First-principles data

r2SCAN+rVV10 run on monoclinic Na3Ce2PuTe6 (No. 12) finished: spin splitting between the valence band edges = 0.80 eV, onset of opposite-spin states above the bottom of the conduction band = 0.72 eV
r2SCAN with HSE06 band edges run on rhombohedral BiScO3 (No. 161), N_O defect, under the most favorable growth conditions for the defect (remark: further charges may be stable) finished: formation energy with the Fermi level at midgap = 2.98 eV
PBEsol ΔSCF, scaled to measurement run on SrLaAlGeN4 (I-4) finished: predicted lowest Ce³⁺ 4f → 5d excitation energy = 2.84 eV
DFT (PBEsol) run on orthorhombic NbVMo2 (No. 44) finished: frequency of the lowest Γ-point optical mode (negative values denote imaginary frequencies) = 194.9 cm⁻¹, EPC constant λ = 0.305, electronic mean free path at T = 300 K = 11.80 nm